[r2SCAN with HSE06 band edges] orthorhombic BaCO₃ (Pnma, No. 62), fluorine atom occupying an oxygen lattice site (FO), defect on 8d at 0.08, 0.04, 0.82, under the growth conditions where it forms most easily: midgap formation energy = 2.08 eV
[MACE-MPA-0 (machine-learned potential)] PNO (Cc): Hill shear modulus = 45.61 GPa, polycrystalline Young's modulus (Hill) = 103.8 GPa, Poisson's ratio from the Hill-averaged bulk and shear moduli = 0.138, longitudinal sound velocity vl (polycrystalline) = 6.531 km/s, vt (polycrystal) = 4.233 km/s, θD from elastic constants = 584.1 K
[DFT (r2SCAN)] orthorhombic MgTaNbO₆ (P2₁2₁2, No. 18), evaluated at temperature T = 300 K: phonon frequency below which 50% of the heat is carried for a grain size of 100 nm = 72 cm^-1, phonon frequency below which 90% of the heat is carried for a grain size of 100 nm = 251 cm^-1
[DFT (r2SCAN)] Nb3Fe8Sn (P3m1), 119Sn Mössbauer spectrum: isomeric shift of Sn referred to CaSnO₃ or SnO₂ = 1.29 mm/s, quadrupole splitting ΔEQ of Sn = -0.07 mm/s, principal component of the electric field gradient at the tin site = 0.83 ×10²¹ V/m², quadrupole asymmetry parameter for tin = 0.00
[r2SCAN+SOC] CaBe2As2 (P-3m1) (remark: The undoped crystal's own electrons and holes change the coefficient by 10 μV/K or more up to 10¹⁸ per cm³ at 900 K, and the second set's often at heavier doping and lower temperature too. Those values hang on the gap, and on giving electrons and holes the same relaxation time. r2SCAN usually makes a gap too narrow. HSE06 gives these bands a gap of 1.14 eV): thermoelectric power of the undoped crystal at 600 K = -1 μV K⁻¹, thermoelectric power of the undoped crystal at 900 K = -34 μV K⁻¹
[DFT (r2SCAN)] hexagonal SmPd₂Al₃ (P6/mmm, No. 191): partial DOS of Sm 5d states at EF per eV and Sm atom = 0.61, partial DOS of Pd 4d states at EF per eV and Pd atom = 0.21, partial DOS of Al 3p states at EF per eV and Al atom = 0.38
[DFT (r2SCAN)] Sm3NiAlS7 (P63), at 600 K: median mean free path of heat carriers = 18 nm, median velocity of the phonons responsible for heat conduction = 2.3 km/s, thermal-conductivity-weighted median phonon lifetime = 6.5 ps
[DFT (PBEsol)] tetragonal Ag₂ClBr (I4̄2d, No. 122), (110) surface plane, 4.2 Å thick film: surface electron affinity χ = 3.83 eV
[r2SCAN+rVV10 shifted to the HSE06 gap] tetragonal Cs₂RbSr₂Br₇ (I4/mmm, No. 139): refractive index at 589 nm (E ⊥ c) = 1.67, refractive index at 589 nm for light polarized along c = 1.68
[vdW-DF3-opt2] argyrodite-type Ag₇AsS₆: lattice parameter along the a axis = 10.452 Å; vs expt.: a = 10.475 Å (diffraction)
[r2SCAN+rVV10] Ni₃Ge (111) with a TiB₂ (101̄1) overlayer: work of separation = 3.99 J/m2, shortest nearest-neighbor distance across the interface = 2.05 Å, work function of TiB₂ minus that of Ni₃Ge = -0.453 eV
[r2SCAN+rVV10] Cs2CdBr3Cl (Immm): energy separation between the two highest valence bands = 0.05 eV
[r2SCAN+rVV10] Cs3Ba2NpS6 (C2/m): E_above_hull = 4 meV per atom, cohesive energy per atom = 4.37 eV/atom, density = 4.56 g/cm^3, formation enthalpy with spin-orbit coupling = -1.869 eV/atom
[DFT (r2SCAN)] Rh2HfSn (I4/mmm): cell volume per atom = 16.7 Å3/atom
[DFT (r2SCAN)] orthorhombic Ba₂CaBiO₅ (Cmc2₁, No. 36): DOS(EF) = 0.10 per eV per atom
[r2SCAN+rVV10] rhombohedral PaHIBr (R3m, No. 160): ε2^inter(3 eV) = 0.50, ε2^inter(5 eV) = 4.2
[DFT (r2SCAN)] CaPd2Ga5 (Immm): spectral extent of optical hyperbolicity = 0.00 eV, mean interband ε″ (800–2500 nm) = 43
[DFT (r2SCAN)] Sr2CaAg2 (P4/mbm): stiffness coefficient c11 = 42.2 GPa, stiffness coefficient c12 = 18.7 GPa, stiffness coefficient c13 = 23.9 GPa, stiffness coefficient c33 = 37.1 GPa, stiffness coefficient c44 = 17.2 GPa, stiffness coefficient c66 = 14.5 GPa
[r2SCAN with HSE06 band edges] cubic C (Fd3̄m, No. 227), hydrogen at an interstitial site (Hᵢ), optimal growth conditions for forming the defect: charge-state +1 formation energy (EF at the VB maximum) = 4.12 eV, charge-state 0 formation energy (EF at the VB maximum) = 5.66 eV, charge-state -1 formation energy (EF at the VB maximum) = 9.61 eV
[DFT (r2SCAN)] aragonite-type LaBO₃: shear modulus = 51.7 GPa, Young's modulus (Y) = 135 GPa, Poisson's ratio = 0.30, density = 5.30 g/cm^3, inverse volume compressibility = 109 GPa, universal elastic anisotropy (AU) = 0.69; vs expt.: LaBO3 (high-temperature monoclinic, P21/m): density = 5.12 g/cm³ (X-ray density)
[PBE0] rhombohedral Y₂ScAlO₆ (R3̄, No. 148): calculated E_gap = 6.94 eV
[DFT (r2SCAN)] triclinic RaTiSi₂O₇ (P1̄, No. 2): E_above_hull = 14 meV per atom, cohesive energy per atom = 6.42 eV/atom, density = 4.84 g/cm^3, formation enthalpy with spin-orbit coupling = -3.201 eV/atom
[DFT (r2SCAN)] tetragonal Ta₂Nb₅Al (I4/mmm, No. 139): cell volume per atom = 17.8 Å3/atom
[r2SCAN with HSE06 band edges] monoclinic ScAl₃N₄ (Cm, No. 8), scandium monovacancy (VSc) (remark: further charges may be stable): ZPL energy for hole capture by the -2 charge state = 2.68 eV, relaxation energy for hole capture in charge state -2 = 0.51 eV, average phonon energy ⟨ħω⟩ for hole trapping at a defect of charge -2 = 65 meV, lower-bound estimate of the Huang–Rhys parameter S for hole trapping in charge state -2 = 7.9, crossing-point barrier for nonradiative multiphonon hole capture by the center in charge state -2 = 2.30 eV, PL peak position for radiative hole capture by the -2 charge state = 2.17 eV